[experimental] Pr8CoGa3 (Pr8CoGa3 type, P63mc, Z = 2): volume of the unit cell = 658.4 Å³, or 27.43 Å³ per atom
[experimental] Ag3SbS3 (R3c, hexagonal axes, Z = 6, diffraction): volume of the unit cell = 920.4 Å³, or 21.91 Å³ per atom
[experimental] ZnSe (hexagonal, P63mc, 4 atoms per cell): volume of the unit cell = 90.3 Å³, or 22.58 Å³ per atom
[experimental] RbC2N3 (Pbcm, Z = 4, powder X-ray diffraction): volume of the unit cell = 433.4 Å³, or 18.06 Å³ per atom
[experimental] NdNiO2 (P4/mmm, 4 atoms per cell, diffraction): volume of the unit cell = 50.44 Å³, or 12.61 Å³ per atom
[experimental] CeC2 (C11_a, I4/mmm, Z = 2): volume of the unit cell = 97.71 Å³, or 16.28 Å³ per atom
[experimental] Ti4GaC3 (P63/mmc, 16 atoms per cell, single crystal, single-crystal X-ray diffraction): volume of the unit cell = 191.2 Å³, or 11.95 Å³ per atom
[experimental] Y2Co14B (P42/mnm, Z = 4): volume of the unit cell = 862.3 Å³, or 12.68 Å³ per atom
[experimental] ZnBr2 (I41/acd, 96 atoms per cell): volume of the unit cell = 2850 Å³, or 29.69 Å³ per atom
[experimental] IrPb (NiAs type, P63/mmc, 4 atoms per cell, 298 K): volume of the unit cell = 76.86 Å³, or 19.21 Å³ per atom
[experimental] LuPO4 (I41/amd, 24 atoms per cell, diffraction): volume of the unit cell = 274.7 Å³, or 11.45 Å³ per atom
[experimental] HgIn2Te4 (defect chalcopyrite, I-4, 14 atoms per cell, 298 K, structure assignment uncertain): volume of the unit cell = 473.4 Å³, or 33.81 Å³ per atom
[experimental] C10H2Cl4F3NO2 (P-1, 44 atoms per cell, 113 K, diffraction): volume of the unit cell = 618 Å³, or 14.04 Å³ per atom
[experimental] ZrN (NaCl type, Fm-3m, Z = 4, single crystal, neutron diffraction): volume of the unit cell = 96.39 Å³, or 12.05 Å³ per atom
[experimental] Nb2PC (P63/mmc, 8 atoms per cell): volume of the unit cell = 107.1 Å³, or 13.39 Å³ per atom
[experimental] ThO2 (C1 (fluorite or antifluorite type), Fm-3m, 12 atoms per cell): volume of the unit cell = 173.7 Å³, or 14.48 Å³ per atom
[experimental] CuBr (zinc blende, F-43m, 8 atoms per cell, 300 K, X-ray diffraction): volume of the unit cell = 184.2 Å³, or 23.03 Å³ per atom
[experimental] Co3Sn2S2 (R-3m, hexagonal axes, Z = 3, 295 K, powder neutron diffraction): volume of the unit cell = 329.5 Å³, or 15.69 Å³ per atom
[experimental] BaTiO3 (tetragonal perovskite, P4mm, 5 atoms per cell): volume of the unit cell = 64.32 Å³, or 12.86 Å³ per atom
[experimental] TmAl2 (Fd-3m, 24 atoms per cell, powder XRD): volume of the unit cell = 469.7 Å³, or 19.57 Å³ per atom
[experimental] MgTe (P63mc, 4 atoms per cell, diffraction): volume of the unit cell = 129.7 Å³, or 32.42 Å³ per atom
[experimental] InNd3C (cubic antiperovskite, Pm-3m, Z = 1): volume of the unit cell = 128.4 Å³, or 25.68 Å³ per atom
[experimental] Ba3SrTa2O9 (P-3m1, 15 atoms per cell, powder): volume of the unit cell = 229 Å³, or 15.27 Å³ per atom
[experimental] Cu3SbS4 (I-42m, 16 atoms per cell, powder, combined X-ray and neutron Rietveld refinement): volume of the unit cell = 311.9 Å³, or 19.50 Å³ per atom
[experimental] MnAl2O4 (spinel, Fd-3m, Z = 8, prepared in N2-H2, inversion parameter 0.042): volume of the unit cell = 552.8 Å³, or 9.87 Å³ per atom
[experimental] V6PbO11 (P63/mmc, Z = 2, diffraction): volume of the unit cell = 391.6 Å³, or 10.88 Å³ per atom
[experimental] Pb2NiTeO6 (cubic, Fm-3m, Z = 4): volume of the unit cell = 506.3 Å³, or 12.66 Å³ per atom
[experimental] LiNbO3 (R-3, hexagonal axes, Z = 6, diffraction): volume of the unit cell = 337.7 Å³, or 11.26 Å³ per atom
[experimental] CeBRh3 (Pm-3m, Z = 1, polycrystal, powder X-ray diffraction): volume of the unit cell = 73.03 Å³, or 14.61 Å³ per atom
[experimental] SiO2 (alpha quartz, P3121, Z = 3, 298 K, X-ray powder diffraction): volume of the unit cell = 113 Å³, or 12.55 Å³ per atom
[experimental] K2NiF4 (K2NiF4 type, I4/mmm, 14 atoms per cell): volume of the unit cell = 210.3 Å³, or 15.02 Å³ per atom
[experimental] MgTb (CsCl type, Pm-3m, 2 atoms per cell): volume of the unit cell = 54.7 Å³, or 27.35 Å³ per atom